Computed values

r2SCAN+U gives Sr2MnTeO6 (P21/c) a mean atomic volume of 13.0 Å3/atom.

DFT (r2SCAN) predicts that Rb2MnIr3O12 (R-3m) has an EFG V$_{zz}$ (Rb) of 0.40 ×10²¹ V/m², an asymmetry parameter of the electric field gradient at Rb of 0.00, a Rb NQCC (absolute value) of 1.30 MHz and a maximum rubidium nuclear quadrupole resonance (NQR) frequency of 0.649 MHz.

r2SCAN+rVV10 gives indium(III) sulfide (I4$_1$md, tetragonal) a bulk modulus of 22 GPa. When In2S3 (I41/amd) is measured, the bulk modulus is 57 GPa (powder, 300 K, synchrotron X-ray diffraction in a diamond anvil cell).

DFT (r2SCAN) predicts that RuLuSr$_2$O$_6$ double perovskite (at 300 K) has a κ$_L$ along a of 3.3 W m-1 K-1, a b-axis lattice thermal conductivity of 3.2 W m-1 K-1 and a lattice thermal conductivity along the c axis of 3.4 W m-1 K-1.

r2SCAN+rVV10 gives HgCdTe$_2$ (mercury cadmium telluride) (R3m, rhombohedral) (at 300 K) a cubic-to-harmonic force ratio in percent at classical thermal displacements of 26, a percentage of the inverse lifetime of heat-carrying phonons due to four-phonon collisions of 46 and a coherence contribution to lattice thermal conductivity in percent of 7.

DFT (r2SCAN) predicts that intermetallic Sr$_6$PdPt (R$\bar{3}$, rhombohedral) has an EFG V$_{zz}$ (Sr) of -6.26 ×10²¹ V/m², an asymmetry parameter of the electric field gradient at Sr of 0.24, a Sr NQCC (absolute value) of 46.2 MHz, a maximum strontium nuclear quadrupole resonance (NQR) frequency of 7.66 MHz, an EFG V$_{zz}$ (Pd) of 1.32 ×10²¹ V/m² and an asymmetry parameter of the electric field gradient at Pd of 0.00.

DFT (r2SCAN) gives Ca3SiO (Pnma) a mean Ca Bader volume of 14.1 Å³, a mean Si Bader volume of 46.3 Å³ and a mean O Bader volume of 15.2 Å³.

r2SCAN with HSE06 band edges predicts that Cr on Sn's site in chalcopyrite BeSnAs2 (I-42d) (in the growth that favours it most) has a formation energy with the Fermi level at midgap of 1.22 eV.

DFT (r2SCAN) predicts that intermetallic TmZn$_2$ (Imma, orthorhombic) has an average phonon frequency of the Tm atoms of 89 cm^-1 and an average phonon frequency of the Zn atoms of 143 cm^-1.

HSE06+SOC gives Ge$_3$TeSe$_2$ (P2$_1$/m, monoclinic) an intrinsic Seebeck coefficient along the direction of highest electrical conductivity at 300 K of -486 uV/K, an intrinsic Seebeck coefficient along the direction of highest electrical conductivity at 600 K of -230 uV/K, an intrinsic Seebeck coefficient along the direction of highest electrical conductivity at 900 K of -135 uV/K, a zero-doping Seebeck coefficient at 300 K in the second most conductive principal direction of -170 uV/K and a zero-doping Seebeck coefficient at 600 K in the second most conductive principal direction of -100 uV/K.

r2SCAN+SOC gives intermetallic FeNi$_6$Cu (P4/mmm, tetragonal) a spin magnetization μ₀M of 0.92 T.

HISS predicts that MnWB (manganese tungsten boride) (P4/mbm, tetragonal) has a density of states within about 0.4 eV of the Fermi energy of 0.202 states/eV per atom and a spin polarization near the Fermi level of -22.17 %.

DFT (r2SCAN) gives Sr3Al2MoO9 (P-3m1) a CBM effective mass of 1.50 m_0.

r2SCAN+U+rVV10 shifted to the HSE06 gap gives RbMnRuCl$_6$ (rubidium manganese ruthenium chloride) (P312, trigonal) a refractive index extrapolated to infinite wavelength of 1.81, an electronic part of the relative permittivity (ε$_{el}$) of 3.26, a n(589 nm) of 1.92, a Δn (long-wavelength limit) of 0.072, a birefringence Δn at 589 nm of 0.253 and an absorption threshold for vertical transitions at α = 1 μm⁻¹ of 2.03 eV.

DFT (r2SCAN) predicts that K$_2$ZnO$_2$ (potassium zinc oxide) (I4/mmm, tetragonal) has a formation energy per atom of -1.46 eV atom⁻¹.

r2SCAN+rVV10 gives BaSn$_2$O$_3$ (barium tin oxide) (C2/m, monoclinic) a spontaneous polarisation of 0.0 μC/cm².